compound	symmetry	experiment	method	electron phonon coupling lambda	three lowest branches share of lambda [%]	superconducting temperature [K]	superconducting temperature anisotropic [K]	Sommerfeld coefficient with phonon enhancement [mJ/(K² mol of formula units)]	states of both spins at Fermi level [per eV per atom]
TaSi2 (tantalum disilicide)	No. 139	TaSi2 (P6222): Sommerfeld coefficient 3.21 mJ/(mol K²) (low-temperature specific heat); TaSi2 (P6422): superconducting temperature 0.35 K (on a single crystal)	PBEsol+SOC	0.29	40	0.00	0.00	2.5	0.27